orthorhombic IrV
functional: DFT (r2SCAN)
E_form: -0.6 eV/atom

Ca12GaNi6 (Im-3)
functional: DFT (r2SCAN)
E_form: -0.1 eV/atom

AlFe2Pt5 (Pbam)
functional: DFT (r2SCAN)
E_form: -0.5 eV/atom

YScO3 (Pnma)
functional: PBE0
E_form: -3.7 eV/atom

RhTa2 (I4/mcm)
functional: hybrid DFT (HSE06)
remark: doubtful: it includes the strain energy of another functional's geometry
E_form: -0.4 eV/atom

YGa2 (P6/mmm)
functional: BLYP
E_form: -0.6 eV/atom
experimental value: formation enthalpy = -204 kJ/mol (by direct synthesis calorimetry)

NiPd12Pt3 (P4/mmm)
functional: DFT (r2SCAN)
E_form: 0.0 eV/atom

CeNaP2Se6 (P21/c)
functional: HSE06+D3
E_form: -1.0 eV/atom

AgAuSn4 (P4/mmm)
functional: PET-OMat-S (machine-learned potential)
E_form: -0.1 eV/atom

Ti2CuIn (I4/mmm)
functional: DFT (r2SCAN)
E_form: -0.2 eV/atom

Ag2Ga2TeS3 (C2)
functional: DFT (r2SCAN)
E_form: -0.5 eV/atom

AlAs4In5Sb2 (P3m1)
functional: SG4
E_form: -0.1 eV/atom